{"formula": "tetragonal Ni-Au-Ga compound Ni2AuGa", "sg": "P4/mmm", "xc": "PBEsol+DMFT", "Sommerfeld constant [mJ/(mol K²)]": 3.712}
{"formula": "orthorhombic Mo-Pt-Cu compound Mo2PtCu", "sg": "Pmm2", "xc": "PBEsol+DMFT", "Sommerfeld constant [mJ/(mol K²)]": 6.428}
{"formula": "orthorhombic CoB (cobalt boride)", "sg": "Pnma", "xc": "PBEsol+DMFT", "Sommerfeld constant [mJ/(mol K²)]": 0.622, "experiment": "Sommerfeld coefficient 0.66 mJ/(mol K²)"}
{"formula": "tetragonal Ta2FeSi2 (tantalum iron silicide)", "sg": "P4/mbm", "xc": "PBEsol+DMFT", "Sommerfeld constant [mJ/(mol K²)]": 2.415}
{"formula": "A15 V3Ge", "xc": "PBEsol+DMFT", "Sommerfeld constant [mJ/(mol K²)]": 24.068, "experiment": "Sommerfeld coefficient 30 mJ/(mol K²)"}
{"formula": "tetragonal BaSr3Ni2Bi2O12", "sg": "P-4m2", "xc": "PBEsol+DMFT", "Sommerfeld constant [mJ/(mol K²)]": 7.16}
{"formula": "hexagonal TaW4MoN6 (tantalum tungsten molybdenum nitride)", "sg": "P-6m2", "case": "+3% (11-20) biaxial strain, out-of-plane dimension fixed", "xc": "PBEsol+DMFT", "Sommerfeld constant [mJ/(mol K²)]": 21.43}
{"formula": "trigonal Ir-Ni compound Ir2Ni", "sg": "P-3m1", "xc": "PBEsol+DMFT", "Sommerfeld constant [mJ/(mol K²)]": 10.452}
{"formula": "hexagonal CoWP2 (cobalt tungsten phosphide)", "sg": "P63/mmc", "case": "(11-20) surface plane, slab thickness = 6.5 Å", "xc": "PBEsol+DMFT", "Sommerfeld constant [mJ/(mol K²)]": 9.176}
{"formula": "Ta3Rh", "sg": "Pm-3n", "xc": "PBEsol+DMFT", "Sommerfeld constant [mJ/(mol K²)]": 4.428}
{"formula": "tetragonal NiS (nickel sulfide)", "sg": "P42/mmc", "xc": "PBEsol+DMFT", "Sommerfeld constant [mJ/(mol K²)]": 4.368, "experiment": "NiS (nickel arsenide structure, P63/mmc): Sommerfeld coefficient 7.12 mJ/(mol K²) (metallic phase stabilised by non-stoichiometry)"}
{"formula": "orthorhombic VC (vanadium carbide)", "sg": "Cmcm", "xc": "PBEsol+DMFT", "Sommerfeld constant [mJ/(mol K²)]": 2.684, "experiment": "VC (Fm-3m): Sommerfeld coefficient 3.14 mJ/(mol K²) (nearly stoichiometric, composition closest to 1:1)"}
{"formula": "cubic MnNi3S4 (manganese nickel sulfide)", "sg": "P-43m", "case": "(110) biaxial strain, ε = -1.5%", "xc": "PBEsol+DMFT", "Sommerfeld constant [mJ/(mol K²)]": 10.032}
{"formula": "monoclinic V2O3 (vanadium oxide)", "sg": "C2/m", "case": "(1 0 0) surface plane, slab thickness = 5.0 Å", "xc": "PBEsol+DMFT", "Sommerfeld constant [mJ/(mol K²)]": 33.280}
{"formula": "trigonal Ti-Mo-Al compound Ti3MoAl2", "sg": "P-3m1", "xc": "PBEsol+DMFT", "Sommerfeld constant [mJ/(mol K²)]": 5.946}
{"formula": "ScNb2O6", "sg": "P21", "xc": "PBEsol+DMFT", "Sommerfeld constant [mJ/(mol K²)]": 11.682}
{"formula": "tetragonal Zr-Co compound Zr2Co", "sg": "I4/mcm", "xc": "PBEsol+DMFT", "Sommerfeld constant [mJ/(mol K²)]": 9.156, "experiment": "Sommerfeld coefficient 27.99 mJ/(mol K²) (at a low temperature, by calorimetry)"}
{"formula": "orthorhombic Y2PdGe (yttrium palladium germanide)", "sg": "Amm2", "xc": "PBEsol+DMFT", "Sommerfeld constant [mJ/(mol K²)]": 4.400}
{"formula": "orthorhombic RePd2PtO6 (rhenium palladium platinum oxide)", "sg": "Cmmm", "xc": "PBEsol+DMFT", "Sommerfeld constant [mJ/(mol K²)]": 47.86}
{"formula": "monoclinic NiTa2Se6 (nickel tantalum selenide)", "sg": "C2/m", "case": "under 2 GPa", "xc": "PBEsol+DMFT", "Sommerfeld constant [mJ/(mol K²)]": 4.284}
{"formula": "orthorhombic LaRuIrAsP", "sg": "C222", "xc": "PBEsol+DMFT", "Sommerfeld constant [mJ/(mol K²)]": 4.700}
{"formula": "trigonal TiTa2V3N6 (titanium tantalum vanadium nitride)", "sg": "P3m1", "xc": "PBEsol+DMFT", "Sommerfeld constant [mJ/(mol K²)]": 9.18}
{"formula": "Ti2CuAl3", "sg": "Cmmm", "xc": "PBEsol+DMFT", "Sommerfeld constant [mJ/(mol K²)]": 9.396}
{"formula": "monoclinic Co3PdTe8 (cobalt palladium telluride)", "sg": "C2/m", "xc": "PBEsol+DMFT", "Sommerfeld constant [mJ/(mol K²)]": 13.73}
{"formula": "hexagonal Ni5Si (nickel silicide)", "sg": "P-62m", "xc": "PBEsol+DMFT", "Sommerfeld constant [mJ/(mol K²)]": 21.636}
{"formula": "rhombohedral Hf3VTe8 (hafnium vanadium telluride)", "sg": "R-3m", "xc": "PBEsol+DMFT", "Sommerfeld constant [mJ/(mol K²)]": 46.79}
{"formula": "L1₂-ordered Pd3Ag (1 1 1)", "case": "slab thickness = 4.5 Å", "xc": "PBEsol+DMFT", "Sommerfeld constant [mJ/(mol K²)]": 11.212}
{"formula": "trigonal W-Ag-Rh-Al compound W4AgRhAl6", "sg": "P-3m1", "xc": "PBEsol+DMFT", "Sommerfeld constant [mJ/(mol K²)]": 12.01}
{"formula": "tetragonal Zr2VC3 (zirconium vanadium carbide)", "sg": "I4/mmm", "xc": "PBEsol+DMFT", "Sommerfeld constant [mJ/(mol K²)]": 6.570}
{"formula": "orthorhombic ZrTiPt2Si2 (zirconium titanium platinum silicide)", "sg": "Pmc21", "case": "(0 1 0) surface plane, slab thickness = 7.4 Å", "xc": "PBEsol+DMFT", "Sommerfeld constant [mJ/(mol K²)]": 15.360}
{"formula": "tetragonal Co-Ni-Al compound Co2NiAl", "sg": "P4/mmm", "case": "uniaxial strain ε = -2% along [110]", "xc": "PBEsol+DMFT", "Sommerfeld constant [mJ/(mol K²)]": 56.84}
{"formula": "orthorhombic Ni-Ag compound NiAg5", "sg": "Cmmm", "xc": "PBEsol+DMFT", "Sommerfeld constant [mJ/(mol K²)]": 10.134}